Q: What does HSE give for ThCr2NaO8 in No. 119?
A: The calculated least direct gap is 2.20 eV and the calculated band gap with spin-orbit coupling is 2.13 eV.

Q: What does r²SCAN+rVV10 give for CeNCl in No. 166?
A: The calculated least direct gap is 1.27 eV.

Q: What does HSE give for Bi3Li3Te2O12 in No. 230?
A: The calculated least direct gap is 4.46 eV.

Task: estimate the HSE result for LaTlO2 in No. 166.
Answer: calculated least direct gap 2.82 eV and calculated band gap with spin-orbit coupling 2.69 eV

Q: What does HSE give for LaHCl2 in No. 160?
A: The calculated least direct gap is 5.63 eV and the calculated band gap with spin-orbit coupling is 5.62 eV.

Q: What does HSE give for KBiCd2F8 in Pmmm?
A: The calculated least direct gap is 5.86 eV, the calculated band gap with spin-orbit coupling is 5.21 eV and the calculated least direct gap with spin-orbit coupling is 5.51 eV.

Q: What does HSE give for CaNiSe2O8 in No. 148?
A: The calculated least direct gap is 5.28 eV.

Task: estimate the r²SCAN+rVV10 result for Fr6IBr5 in No. 12.
Answer: calculated least direct gap 4.09 eV, calculated band gap with spin-orbit coupling 3.83 eV and calculated least direct gap with spin-orbit coupling 3.86 eV

Q: What does GW (G0W0 from r²SCAN) give for CrBiF6 in No. 148?
A: The calculated least direct gap is 5.62 eV, the distance between the two spins' valence tops is 1.83 eV, the distance between the two spins' conduction bottoms is 1.17 eV, the quasiparticle weight at valence top is 0.74 and the quasiparticle weight at conduction bottom is 0.76.

Task: estimate the HSE result for VCrO5 in No. 62.
Answer: calculated least direct gap 2.35 eV

Q: What does HSE give for Ca3(BO3)2 in R-3c?
A: The calculated least direct gap is 6.76 eV.

Task: estimate the HSE result for BiCrP2O8 in No. 164.
Answer: calculated least direct gap 4.88 eV and calculated band gap with spin-orbit coupling 4.26 eV

In the lab, Li2W2O7 (P-1) shows a band gap of 4.03 eV (powder, UV-Vis diffuse reflectance).
Task: estimate the HSE result for Li2W2O7 in P-1.
Answer: calculated least direct gap 5.17 eV

Q: What does HSE give for MnK2Br2F2 in No. 139?
A: The calculated least direct gap is 5.53 eV.

Q: What does HSE give for AgCaP in No. 129?
A: The calculated least direct gap is 0.86 eV and the calculated band gap with spin-orbit coupling is 0.86 eV.

Task: estimate the HSE result for Fe3Mn2Li5O10 in No. 2.
Answer: calculated least direct gap 2.69 eV

Q: What does HSE give for Bi12O16F5 in No. 2?
A: The calculated least direct gap is 1.38 eV and the calculated band gap with spin-orbit coupling is 1.09 eV.

As measured, KH3Se2O6 (Pbcn) has an optical gap of 4.88 eV (single crystal, 293 K, optical absorption edge).
Task: estimate the HSEsol result for KH3Se2O6 in Pbcn.
Answer: calculated least direct gap 6.33 eV

Task: estimate the HSE result for ULi2NaSe4 in No. 139.
Answer: calculated least direct gap 1.70 eV

As measured, Bi2Te2S (R-3m) has a band gap of 0.22 eV (polycrystal, from the Seebeck coefficient against temperature).
Q: What does HSE give for tetradymite (Bi2Te2S) in No. 166?
A: The calculated least direct gap is 0.66 eV and the calculated band gap with spin-orbit coupling is 0.31 eV.

Q: What does HSE give for wolframite-type scandium orthotantalate?
A: The calculated least direct gap is 5.83 eV.

Task: estimate the HSE result for VNbO4 in No. 109.
Answer: calculated least direct gap 2.44 eV

Q: What does r²SCAN give for KYF4 in P31?
A: The calculated least direct gap is 7.81 eV.

Q: What does HSE give for PdTi3O8 in Pmmm?
A: The calculated least direct gap is 1.07 eV, the calculated band gap with spin-orbit coupling is 1.09 eV, the density is 5.07 g/cm³ and the energy above competing phases is 67 meV/atom.

Q: What does HSE give for Pu2Tl3SbSe6 in No. 12?
A: The calculated least direct gap is 1.33 eV.

When Sn3N4 (Fd-3m) is measured, the band gap is 1.55 eV (γ, spinel).
Task: estimate the G0W0 from r²SCAN result for spinel tin(IV) nitride (r²SCAN-relaxed geometry).
Answer: calculated least direct gap 1.63 eV

Task: estimate the HSE result for CuYbPbSe3 in No. 63.
Answer: calculated least direct gap 0.95 eV

Q: What does HSE give for Rb2Pa2S5 in Cmce?
A: The calculated least direct gap is 0.77 eV.

Q: What does r²SCAN+rVV10 give for Tl5CmS4 in C2/m?
A: The calculated least direct gap is 0.81 eV.

Task: estimate the GW (G0W0 from r²SCAN) result for AgC2S2O6F6 (silver(II) trifluoromethanesulfonate) in No. 2.
Answer: calculated least direct gap 2.30 eV, quasiparticle weight at valence top 0.68 and quasiparticle weight at conduction bottom 0.67

Q: What does HSE give for Mn2As2O7 (manganese(II) pyroarsenate) in No. 12?
A: The calculated least direct gap is 3.47 eV.

Task: estimate the HSE result for CaCu3O13P3 in No. 11.
Answer: calculated least direct gap 1.03 eV